Simulation summary

1. bismuth zinc oxyborate (Bi2ZnB2O7) [Pba2]: HSE06 lattice parameter a 10.852 Å, b lattice parameter 11.057 Å, c 4.898 Å [experiment: a = 10.823, b = 11.016, c = 4.884 Å (293 K, diffraction, on the paper's own axes)]
2. HfTa2NbC4 [R3m], W_Hf, substitution level 1/4: r2SCAN lattice parameter a 3.175 Å, c 31.12 Å, average distance from the impurity site to the 6 nearest atoms 2.236 Å, change in cell volume per atom -1.146 %